Experimental results

Task: give the experimental result for SrFe3P3O12 (Imma, Z = 4, diffraction).
Answer: cell volume V 916.3 Å³, or 12.06 Å³ per atom

Q: What cell volume V has been measured for U5Ge3 (Mn5Si3 type, P63/mcm, 16 atoms per cell)?
A: 368.9 Å³, or 23.06 Å³ per atom.

Q: What cell volume V has been measured for LaSn3 (L1_2, Pm-3m, Z = 1)?
A: 108.5 Å³, or 27.13 Å³ per atom.

Task: give the experimental result for TlYTe2 (α-NaFeO2 type, R-3m, hexagonal axes, 12 atoms per cell).
Answer: cell volume V 420.8 Å³, or 35.07 Å³ per atom

Q: What cell volume V has been measured for K3P11 (Pbcn, Z = 4, diffraction)?
A: 1503 Å³, or 26.83 Å³ per atom.

Task: give the experimental result for Ca3PN (Pm-3m, Z = 1, diffraction).
Answer: cell volume V 105.8 Å³, or 21.16 Å³ per atom

Task: give the experimental result for Zr5Si3 (P63/mcm, 16 atoms per cell, diffraction).
Answer: cell volume V 299.3 Å³, or 18.71 Å³ per atom

Q: What cell volume V has been measured for CsNbF6 (R-3, hexagonal axes, Z = 3, diffraction)?
A: 437.4 Å³, or 18.22 Å³ per atom.